First-principles data

According to r2SCAN+rVV10 and r2SCAN, Ba2Zr6BCl17 (space group No. 87) has a Fröhlich coupling constant α for electrons of 5.69, a hole–LO-phonon Fröhlich coupling αh of 9.19 and an average ħω_LO of 18 meV.
At the r2SCAN+rVV10 with HSE06 band edges level, P63mc AlN(10-10) on Fm-3m SrSe(100) shows an Ev(AlN) - Ev(SrSe) of -1.20 eV and an Ec(AlN) - Ec(SrSe) of 1.51 eV.
When TaO2 (P42/mnm) is measured, the band gap is 0.3 eV (film, spectroscopic ellipsometry). At the hybrid DFT (HSE06) level, tantalum(IV) oxide (TaO2) (space group No. 14) shows a calculated direct band gap of 1.33 eV.
According to r2SCAN+rVV10, C8H8BrClO (space group No. 14) has a principal EFG component Vzz at the O site of 17.1 ×10²¹ V/m², an O-site field-gradient asymmetry parameter of 0.79, a size of the O NMR quadrupolar coupling CQ of 10.6 MHz, a highest nuclear quadrupole resonance frequency of oxygen of 2.90 MHz, a principal EFG component Vzz at the Br site of 70.6 ×10²¹ V/m² and a Br-site field-gradient asymmetry parameter of 0.05.
According to r2SCAN+rVV10 shifted to the HSE06 gap, Li3Pm2DyTe6 (space group No. 12) has an index of refraction at 589 nm for light polarized perpendicular to the ab-plane of 3.06, a refractive index n along [010] at λ = 589 nm of 3.31 and a real part of the refractive index for E ∥ a at 589 nm of 3.31.
According to DFT (r2SCAN), UNiGa (space group No. 189) has a shear modulus G of 50 GPa.
At the DFT (r2SCAN) level, EuRhTeO6 (space group P-31c) shows a Eu magnetic moment of 6.15 μ_B, a Rh magnetic moment of -0.13 μ_B and an O magnetic moment of -0.03 μ_B.
At the DFT (r2SCAN) level, the F_i-H_i complex in α-quartz silicon dioxide (remark: F_i can rearrange into a lower defect) shows a pair binding energy (F_i⁰ + H_i⁺¹ → (F_i-H_i)⁺¹, positive = bound) of 0.64 eV, a pair binding energy (F_i⁻¹ + H_i⁺¹ → (F_i-H_i)⁰, positive = bound) of 2.31 eV and a pair binding energy (F_i⁻¹ + H_i⁻¹ → (F_i-H_i)⁻², positive = bound) of -0.44 eV.
At the r2SCAN+rVV10 level, C14H12B2O4 (space group No. 14) shows a shear modulus G of 14.0 GPa, an E of 35.1 GPa, a lateral contraction ratio ν of 0.26, a ρ of 1.45 g/cm³, a K of 12.7 GPa and an A^U of 15.
According to DFT (r2SCAN), MnAs4 (space group No. 12) has a stiffness matrix element C44 of 25.1 GPa, a stiffness matrix element C55 of 33.1 GPa, a stiffness matrix element C66 of 30.3 GPa, a stiffness matrix element C15 of -21.6 GPa, a stiffness matrix element C25 of -11.8 GPa and a stiffness matrix element C35 of -12.0 GPa.
At the hybrid DFT (HSE06) level, Cs3Pr2SmSe6 (space group C2/m) (remark: 4f levels left out) shows a calculated direct band gap of 2.94 eV.
According to DFT (r2SCAN), Y2Zn2Ge3 (space group No. 63) has a ΔEf of -0.55 eV per atom.
Measurements on VO2 (II) find a formation enthalpy of -721 kJ/mol (298 K). At the DFT-PBEsol level, paramontroseite VO2 (space group Pnma) shows a ΔEf of -2.38 eV per atom.
According to DFT (r2SCAN), HfCuAl (space group No. 44) has an electronic DOS at the Fermi energy of 0.49 per eV per atom.
At the r2SCAN+rVV10 with HSE06 band edges level, hexagonal InN (10-10) with a cubic LiCl (100) overlayer shows an Ev(LiCl) - Ev(InN) of -2.33 eV and an Ec(LiCl) - Ec(InN) of 4.88 eV.
According to r2SCAN with HSE06 band edges, V_Sn in cubic barium tin oxide (space group No. 221) has a number of unpaired electrons per defect of charge +3 of 1, a number of unpaired electrons per defect of charge +2 of 0.00, a number of unpaired electrons per defect of charge +1 of 1, a number of unpaired electrons per defect of charge 0 of 2 and a number of unpaired electrons per defect of charge -3 of 1.
According to hybrid DFT (HSE06), LaPS3 (space group No. 33) has a calculated direct band gap of 1.84 eV.
At the DFT (r2SCAN) level, Sc4InGaN2 (space group No. 187) (remark: metallic, and in good metals electrons carry most of the heat) shows an electronic contribution to the thermal conductivity (WF law, PBEsol, 300 K) of 22 W/m·K, a B/G ratio of 1.44, a longitudinal sound velocity vL of 6.63 km/s, a vt of 3.98 km/s, an average sound velocity of 4.40 km/s, a Debye temperature θD of 516 K and a minimum lattice contribution to the thermal conductivity of 1.3 W/m·K.
At the DFT (r2SCAN) level, a neutral O vacancy in Pb3Sc4O12 (space group R3) shows a change in net spin moment caused by a single vacancy of 0.00 μ_B.
As measured, CuVO(SeO3)2 (P21/c) has a volume of 13.36 Å³/atom (diffraction). According to r2SCAN+rVV10, CuVO(SeO3)2 (space group No. 14) has a volume of 13.0 Å³/atom.
At the HSE06+D3 level, BeZnI2Br2 (space group C2) shows a mean I–neighbor distance (2 nearest neighbors) of 2.517 Å and a mean Br–neighbor distance (2 nearest neighbors) of 2.320 Å.
At the DFT (r2SCAN) level, half-Heusler HfIrBi (space group No. 216) shows a lowest optical-branch frequency at the BZ center (negative for an imaginary mode) of 138.3 cm^-1.
According to r2SCAN+rVV10 with HSE06 band edges, As on Ga's site in InGaAs2 (space group I-42d) (in the growth that favours it most) (remark: further charges may be stable) has a formation energy (EF = Eg/2) of 1.23 eV.
According to DFT (r2SCAN), Sr2Pt4InGa3 (space group No. 115) has a Drude plasma frequency of 4.71 eV, an rms Fermi velocity ⟨v_F²⟩^(1/2) of 6.33 ×10⁵ m/s, a resistivity–mean free path product (ρλ) of 14.6 ×10⁻¹⁶ Ω m², an ωp,min of 3.41 eV, a largest principal plasma frequency of 5.24 eV and a product of bulk resistivity and mean free path (ρ0λ) along the optimal axis of 11.5 ×10⁻¹⁶ Ω m².
According to r2SCAN+D3(BJ), CdIn2SnO6 (space group R3) (+3% uniaxial strain along [1-100]) has an E_strain of 6.259 meV/atom and a uniaxial stress (tension positive) of 5.247 GPa.
According to DFT (r2SCAN), VMnIrAl (space group No. 216) has a number of 3d electrons per vanadium atom in filled states of 3.8, a V 3d-band center vs. EF (occupied states) of -2.79 eV, a number of 3d electrons per manganese atom in filled states of 6.1, a Mn 3d-band center vs. EF (occupied states) of -1.43 eV, a number of 5d electrons per iridium atom in filled states of 8.0 and an Ir 5d-band center vs. EF (occupied states) of -4.07 eV.
At the DFT (r2SCAN) level, a (102)-oriented surface of bandylite (Cu[B(OH)4]Cl) (outermost layer a half layer of H, subsurface O (out of OH), a half layer of Cu2O2H2Cl2, H (out of OH), BO, O, a half layer of H and 2 H, from the bulk band edges) shows a conduction band minimum below the vacuum level of 4.98 eV.
According to DFT (r2SCAN), BaPtIn4 (space group No. 63) has a spectral extent of optical hyperbolicity of 0.00 eV and a ⟨ε2^inter⟩ (800–2500 nm) of 47.
At the DFT (r2SCAN) level, SrPt3P (space group No. 129) shows an electronic DOS at the Fermi energy of 0.44 per eV per atom.
According to r2SCAN with HSE06 band edges, O_i in Sr2CoTaO6 (space group No. 225) (at the allowed chemical potentials that minimize its formation energy) (remark: further charges may be stable) has a charge-state 0 formation energy (EF at the VB maximum) of 3.10 eV, a charge-state -1 formation energy (EF at the VB maximum) of 6.10 eV and a charge-state -2 formation energy (EF at the VB maximum) of 9.30 eV.
At the r2SCAN with the coupling to phonons level, YB (space group No. 194) (spin-orbit: if heavy) shows a γ (r2SCAN, with SOC correction if any) of 6.55 mJ/(mol K²).
At the hybrid DFT (HSE06) level, Al on Si's site next to P on Si's site in diamond cubic Si (space group Fd-3m) (remark: shallow levels aren't counted) shows a charge state with the lowest formation energy at every EF in the gap of 0 e.